First-principles data

r²SCAN+rVV10 run on Al2SbP in P-4m2, at 300 K finished: median free path (heat carriers) = 270 nm, median speed (heat carriers) = 2.8 km/s, median lifetime (heat carriers) = 99 ps
HSE run on CdScPS in R3m, fixed CdInPS cell finished: bulk modulus = 63 GPa
r²SCAN run on Y3AgIn3Ge2 in P-62m (remark: metallic, and in good metals electrons carry most of the heat) finished: bulk over shear modulus = 2.21, longitudinal sound speed = 4.19 km/s, transverse sound speed = 2.22 km/s, mean sound speed = 2.49 km/s, Debye temperature = 261 K, minimum lattice thermal conductivity = 0.60 W/(m K)
r²SCAN run on BaCuGa2Si in Imm2 finished: permittivity at 633 nm (ε1) = 8.5, permittivity at 633 nm (ε2) = 19
HSE run on CaMg2F6 in P-31m finished: theoretical band gap = 9.6 eV
r²SCAN+rVV10 run on amorphous Al57Si36Ca7 oxide (remark: a learned potential made the glass) finished: electronic dielectric constant = 2.54, static dielectric constant = 6.69
HSE06+D3 run on BTe3O3F15 in P6_3/m, -3% biaxial strain parallel to (0001) finished: volume = 14 Å³ per atom [experiment: unstrained BTe3O3F15 (P63/m): volume 15.40 Å³/atom (diffraction)]
r²SCAN run on Hf4InAlC2 in P-3m1 finished: mean Bader charge (Hf) = 1.60 e, mean Bader charge (In) = -0.92 e, mean Bader charge (Al) = -0.90 e, mean Bader charge (C) = -2.28 e
MS1 run on 2H-TaS2 in P63/mmc finished: theoretical band gap = 0.0 eV
r²SCAN+rVV10 run on Sr2SnSe3 in Immm finished: energy above hull = 38 meV/atom, cohesive energy = 4.29 eV/atom, density = 4.99 g/cm³, formation energy with spin-orbit coupling = -1.708 eV/atom
r²SCAN run on Cd3MnTe4 in R3m, magnetic ordering: ferromagnetic finished: volume = 35 Å³ per atom
r²SCAN+U+rVV10 run on Cr2O5 in P-1 finished: formation energy = -1.6 eV per atom
r²SCAN run on Y3Au3Sb4 in I-43d finished: rms displacement along one axis at 0 K (Y) = 0.042 Å, rms displacement along one axis at 0 K (Au) = 0.035 Å, rms displacement along one axis at 0 K (Sb) = 0.037 Å
rVV10 run on SnBr2I2 in C2/c, 4.5 GPa finished: lowest optical phonon at the zone centre (negative if imaginary) = 32.65 cm⁻¹
r²SCAN run on TiAsSe in Immm finished: states at the Fermi level = 0.16 per eV per atom
HSE run on C18H12BeN2O2S2 in Aea2 finished: theoretical band gap = 3.1 eV
r²SCAN run on Hf3GeC2 in P63/mmc finished: plasma frequency = 4.93 eV, rms Fermi velocity = 7.49 ×10⁵ m/s, resistivity times mean free path = 15.8 ×10⁻¹⁶ Ω m², lowest plasma frequency = 4.45 eV, highest plasma frequency = 5.15 eV, resistivity times mean free path along best axis = 14.9 ×10⁻¹⁶ Ω m²
r²SCAN run on Y5HfN6 in C2/m (remark: metallic, and in good metals electrons carry most of the heat) finished: electronic thermal conductivity by Wiedemann Franz at 300 K = 40 W/(m K), bulk over shear modulus = 1.33, longitudinal sound speed = 7.30 km/s, transverse sound speed = 4.47 km/s, mean sound speed = 4.93 km/s, Debye temperature = 610 K, minimum lattice thermal conductivity = 1.6 W/(m K)
r²SCAN run on CsNO2 in P3121 finished: electron Frohlich coupling = 13.7, hole Frohlich coupling = 15.6, mean longitudinal polar phonon = 22 meV
r²SCAN+rVV10 with HSE06 band edges run on Y3BiSe6 in P2_1/m, yttrium vacancy (VY), 2e Wyckoff site, (x, y, z) = (0.34, 0.25, 0.92) (remark: further charges may be stable) finished: transition level above valence band (+3/+1) = 0.40 eV, transition level below conduction band (+3/+1) = 1.75 eV, transition level above valence band (+1/-3) = 0.69 eV, transition level below conduction band (+1/-3) = 1.46 eV
DD-RSH-CAM run on Y3ScO6 in Ia-3, O vacancy finished: transition level above valence band (+2/+1) = 4.05 eV, transition level below conduction band (+2/+1) = 2.67 eV, transition level above valence band (+1/0) = 5.16 eV, transition level below conduction band (+1/0) = 1.57 eV, transition level above valence band (0/-1) = 6.16 eV, transition level below conduction band (0/-1) = 0.56 eV
r²SCAN+rVV10 run on a-Si–Se–S (21 at.% Si, 21 at.% Se and 58 at.% S) (remark: a learned potential made the glass; this method failed its lab check; its conductivities tend to be low) finished: Allen-Feldman thermal conductivity (600 K) = 0.172 W/(m K)
r²SCAN run on Sr6In2N in Fm-3m (remark: metallic, and in good metals electrons carry most of the heat) finished: bulk over shear modulus = 1.58, longitudinal sound speed = 3.44 km/s, transverse sound speed = 2.01 km/s, mean sound speed = 2.23 km/s, Debye temperature = 204 K, minimum lattice thermal conductivity = 0.39 W/(m K)
r²SCAN run on ZrAuAl2 in P4/mmm finished: shear modulus = 69.1 GPa, Young's modulus = 176 GPa, Poisson ratio = 0.27, density = 8.17 g/cm³, hydrostatic bulk modulus = 128 GPa, universal anisotropy index = 0.13
r²SCAN run on Ta8Mo in I4/mmm finished: colour CIELAB (L*) = 72, colour CIELAB (a*) = 3, colour CIELAB (b*) = -2, colour CIELAB (C*) = 3
HSE06 + spin-orbit coupling run on ordered Mg0.5Hg0.5Se in R3m finished: undoped Seebeck coefficient (a, 600 K) = -550 μV/K, undoped Seebeck coefficient (a, 900 K) = -377 μV/K, undoped Seebeck coefficient (c, 600 K) = -838 μV/K, undoped Seebeck coefficient (c, 900 K) = -571 μV/K
r²SCAN+rVV10 run on Ag2CrO2 in P-3m1, neutral Ag-on-Cr antisite, 35-atom cell finished: density of states within about 0.4 eV of the Fermi level = 0.268 states/eV per atom, spin polarisation near the Fermi level = 78.88 %, net spin moment of the cell = 14.26 μB, largest spin moment on one atom = 2.320 μB
r²SCAN run on Ti10Si3As3 in P-62m finished: shear modulus = 73.7 GPa, Young's modulus = 188 GPa, Poisson ratio = 0.28, density = 5.26 g/cm³, hydrostatic bulk modulus = 142 GPa, universal anisotropy index = 0.40
r²SCAN run on TiMn2Pt8 in C2/m finished: states at the Fermi level = 0.73 per eV per atom
r²SCAN run on Cs2LiCdF6 in Fm-3m finished: nearest neighbours (Cd–F) = 2.17 Å, nearest neighbours (Li–F) = 2.17 Å, nearest neighbours (Cs–F) = 3.07 Å
r²SCAN run on antiperovskite Mn3RhN, (110) surface, terminated by a half-occupied layer of Mn over MnRhN finished: moment within spheres of topmost atoms (Mn) = 3.79 μB
r²SCAN run on ordered W0.5Mo0.5 in Cmmm, Mo–W antisite pair, charge: 0 finished: energy to exchange two nearby atoms = 0.00 eV